With SCC-DFTB (tight binding), we obtain for 2H-Si a volume per atom of 20 Å³ per atom. As measured, Si (Fd-3m) has a volume of 20.02 Å³/atom (298 K, diffraction).
With LDA, we obtain for B1 ScN (at 4 GPa) a volume per atom of 11 Å³ per atom. In experiments on ScN (Fm-3m) at ambient pressure, the volume is 10.94 Å³/atom (diffraction).